Calculated properties

| Crystal | Symmetry | Case | Theory | Remark | Formation energy [eV/atom] | measured |
|---|---|---|---|---|---|---|
| PdPt3Te3Se5 | R3, rhombohedral | - | MACE-MPA-0 (machine-learned potential) | - | -0.27 | - |
| CaPt3Al6 | P21/m, monoclinic | - | r²SCAN | - | -0.91 | - |
| ZrCd3 | Pm-3m | - | r²SCAN | - | -0.14 | - |
| K2TlSc3F12 | R-3m | - | r²SCAN | - | -3.72 | - |
| TaWSe2Te2 | P3m1, trigonal | - | r²SCAN+rVV10 | - | -0.47 | - |
| Ti3NbAl2 | P4/mmm, tetragonal | - | LDA | - | -0.28 | - |
| In2HfN2 | R-3m, rhombohedral | - | HSE06+D3(BJ) | - | -0.63 | - |
| Np2O3Cl4 | P-1, triclinic | - | r²SCAN+rVV10 | - | -2.52 | - |
| TlInF2 | Amm2, orthorhombic | - | GGA-PBEsol | - | -1.63 | - |
| Ba2Pd3Sn | R-3m, rhombohedral | - | r²SCAN | - | -0.64 | - |
| Ag2WTe4O12 | C2/c, monoclinic | - | r²SCAN | - | -1.20 | - |
| MgCa4O5 | I4/m, tetragonal | - | GGA-PBEsol | - | -2.93 | - |
| SrHgO2 | R-3m, rhombohedral | - | r²SCAN | - | -1.85 | - |
| Mg7PdIn2 | C2/c, monoclinic | - | r²SCAN | - | -0.23 | - |
| ScBiS2 | C2/c | - | r²SCAN+SOC | doubtful: it includes the strain energy of another functional's geometry | -1.44 | - |
| TiTa3C2 | C2/m | - | GGA-PBEsol | - | -0.66 | - |
| rock salt TbN | - | - | rev-vdW-DF2 | - | -1.85 | formation enthalpy -350 kJ/mol (powder, 298 K, oxide melt solution calorimetry) |
| Ag2CdSiSeS3 | Cm | - | HSE06 | - | -0.54 | - |
| NiGa3 | Cmcm, orthorhombic | - | r²SCAN | - | -0.20 | - |
| ordered Zr0.5Ti0.5Ga | P4/mmm, tetragonal | - | r²SCAN | - | -0.54 | - |
| RaZnBi2 | I4/mmm, tetragonal | - | r²SCAN+rVV10 | - | -0.55 | - |
| ordered PbS0.25Se0.25Te0.5 | Imma, orthorhombic | Imma chemical order, 62% hetero-pairs | GGA-PBEsol | - | -0.41 | - |
| Ag4SiGeS6 | Cm | - | GGA-PBEsol | - | -0.29 | - |
| FeO | Fm-3m | - | r²SCAN | - | -1.26 | formation enthalpy -272 kJ/mol (powder, tabulated thermochemical value) |
| Ba2GaGe | Amm2 | - | r²SCAN | - | -0.59 | - |
| Ti2W2C3 | R-3m | - | r²SCAN | - | -0.64 | - |
| KSr3Ti2Ta2O12 | R-3m | - | r²SCAN | - | -3.28 | - |
| ordered LiNbSe1.5S0.5 | P3m1, trigonal | - | PET-OMAD-S (machine-learned potential) | - | -1.20 | - |
| Mn3ZnC | Pm-3m | - | r²SCAN | - | -0.12 | - |
| B2 HfRu | Pm-3m | - | GGA-PBEsol | - | -0.77 | formation enthalpy -184 kJ/mol (by calorimetry) |
| ZnZr6N3 | P21/m | - | r²SCAN | - | -1.24 | - |
| V2GeC | P63/mmc | - | PET-OMat-S (machine-learned potential) | - | -0.53 | - |